First-principles data

Task: estimate the r²SCAN+SOC result for the (001) surface of ScPtAl (Pnma) (3.8 Å film).
Answer: workfunction 3.16 eV

Task: estimate the DFT (r2SCAN) result for HfScZr (I4mm).
Answer: unscreened Drude ħω_p 3.60 eV, smallest principal value of unscreened ħω_p 3.44 eV, energy of the lowest plasmon mode 15.44 eV, localised surface plasmon Q factor (−ε_1/ε_2) for 633 nm light 0.20, solar-weighted absorptance of an optically thick sample 39 % and VLT (10 nm film) 32 %

Q: What does HSE06 + SOC give for p-type conduction in BiMgSbSr₂ (Cmc2₁)?
A: The 600 K Seebeck coefficient when doped to 1e+18 carriers per cubic centimeter is 555 μV K⁻¹, the 600 K Seebeck coefficient when doped to 1e+19 carriers per cubic centimeter is 359 μV K⁻¹, the 600 K Seebeck coefficient when doped to 1e+20 carriers per cubic centimeter is 175 μV K⁻¹ and the 600 K Seebeck coefficient when doped to 1e+21 carriers per cubic centimeter is 40 μV K⁻¹.

Task: estimate the DFT (r2SCAN) result for MgRhSi (P4/nmm).
Answer: mean Bader basin volume V_Bader of Mg 6.4 Å^3, mean Bader basin volume V_Bader of Rh 19.9 Å^3 and mean Bader basin volume V_Bader of Si 22.5 Å^3

Task: estimate the hybrid DFT (HSE06) result for EuNiGeSi (Cmcm).
Answer: calculated E_g 0.00 eV

Task: estimate the DFT (r2SCAN) result for Os₇Si₆U₄ (I4/mmm).
Answer: E_form -0.58 eV per atom

Q: What does hybrid DFT (HSE06) give for a neutral La-on-Ca antisite in CaLaZn (I4mm) (27-atom cell, from the pure elements) (remark: doubtful: it includes the strain energy of another functional's geometry)?
A: The E_form is -0.19 eV.

Q: What does DFT (LDA) give for Al₇Cu₄Ir (Cmm2) (under an applied pressure of 16 GPa)?
A: The mean atomic volume is 12.4 Å3/atom.

Task: estimate the DFT (LDA) result for O₈Sr₂V₃ (C2/m).
Answer: calculated E_g 0.00 eV

Q: What does hybrid DFT (HSE06) give for AlInPt₆ (P4/mmm)?
A: The minimum optical phonon frequency ω_min at the Γ point (imaginary modes negative) is 73.61 cm^-1.

Task: estimate the DFT (r2SCAN) result for AgCaGaLa (F4̄3m).
Answer: real part ε_1 of the complex permittivity for 633 nm light -0.03 and dielectric loss factor ε″ at 633 nm wavelength 22

As measured, AsO2 (Pnma) has a volume of 13.63 Å³/atom (diffraction).
Q: What does r²SCAN+rVV10 give for arsenic dioxide (Pnma)?
A: The mean atomic volume is 13.4 Å3/atom.

Q: What does DFT (r2SCAN) give for Co₂Mg₄Sc₅ (Pbam)?
A: The mean Bader effective charge Q_B of Sc is 1.09 e, the mean Bader effective charge Q_B of Mg is 0.10 e and the mean Bader effective charge Q_B of Co is -2.94 e.

Q: What does DFT (r2SCAN) give for CCo₂W₃ (P4₁32)?
A: The E_form is 0.09 eV per atom.

Q: What does r²SCAN+rVV10 give for CsCu₃Se₄Ti (P2₁/m)?
A: The net spin moment is 0.00 Bohr magnetons per atom.

Q: What does dielectric-dependent PBE0 give for a-Be₀.₉Ti₀.₁O₁.₁ on a Ge substrate (remark: a learned potential made the glass; this method failed its lab check)?
A: The calculated E_g,ins is 6.679 eV.

Q: What does r²SCAN+rVV10 with dielectric-dependent hybrid r²SCAN band edges give for a film of tetragonal AlInAs₂(100) [zincblende (110)] on tetragonal CdGeAs₂(110) (remark: not checked against measurements)?
A: The valence band offset of AlInAs₂ with respect to CdGeAs₂ is -0.27 eV and the conduction band offset of AlInAs₂ with respect to CdGeAs₂ is 0.87 eV.

Q: What does r²SCAN+U give for AgCuF₅ (P1̄)?
A: The 4d orbital population per Ag atom (occupied states) is 9.0, the mean energy of the filled silver 4d states measured from the valence band edge is -3.36 eV, the 3d orbital population per Cu atom (occupied states) is 9.0, the mean energy of the filled copper 3d states measured from the valence band edge is -3.23 eV, the 2p orbital population per F atom (occupied states) is 5.6 and the mean energy of the filled fluorine 2p states measured from the valence band edge is -2.94 eV.

Task: estimate the r²SCAN+rVV10 result for D03-ordered Fe₃Al(111) on vacancy-ordered double perovskite Cs₂ZrCl₆(111).
Answer: minimum distance across the interface d_min 2.42 Å and interface dipole barrier 0.51 eV

Task: estimate the DFT-PBEsol result for CoGa₂Ni (P4/mmm) (3/3 superlattice).
Answer: net spin moment 0.04 Bohr magnetons per atom

Q: What does r²SCAN+rVV10 give for CrIn₂Te₄ (P3̄m1) (300 K)?
A: The 50% thermal conductivity accumulation frequency at 100 nm grain size is 42 cm^-1 and the 90% thermal conductivity accumulation frequency at 100 nm grain size is 66 cm^-1.

Q: What does hybrid DFT (HSE06) give for electrons in NdScO3 (Pnma)?
A: The 600 K Seebeck coefficient when doped to 1e+18 carriers per cubic centimeter is -778 μV K⁻¹, the 600 K Seebeck coefficient when doped to 1e+19 carriers per cubic centimeter is -580 μV K⁻¹, the 600 K Seebeck coefficient when doped to 1e+20 carriers per cubic centimeter is -382 μV K⁻¹ and the 600 K Seebeck coefficient when doped to 1e+21 carriers per cubic centimeter is -192 μV K⁻¹.

Q: What does DFT (r2SCAN) give for CaGe₆Ir₄ (I4̄2m)?
A: The R(450 nm) is 49 %, the R(550 nm) is 45 %, the R(633 nm) is 41 % and the R(650 nm) is 40 %.

Q: What does DFT (r2SCAN) give for strontium pyroniobate (Cmcm)?
A: The E_form is -3.20 eV per atom.